First-principles data

ZnBeO2 (Pna21) by DFT-HSE06 -> calculated least direct gap 4.77 eV
AlCaLa3MgO8 (Amm2, #38) by DFT-HSE06 -> calculated least direct gap 4.36 eV, calculated band gap with spin-orbit coupling 4.27 eV, density 5.91 g/cm³, energy above competing phases 44 meV/atom
O5Pb2Re (P2/c, #13) by DFT-HSE06 -> calculated least direct gap 1.27 eV
LiNiF4 (P21/c) by DFT-HSE06 -> calculated least direct gap 3.18 eV
AgI2Tl (I4/mcm, #140) by DFT-HSE06 -> calculated least direct gap 2.05 eV, calculated band gap with spin-orbit coupling 1.73 eV
Lu2WO6 (P2/c) by DFT-HSE06 -> calculated least direct gap 4.75 eV
wurtzite CdS (P63mc) by DFT-HSE06 -> calculated least direct gap 2.23 eV; vs measured: band gap 2.42 eV
Br8ClPa2 (C2/m, #12) by DFT-HSE06 -> calculated least direct gap 0.26 eV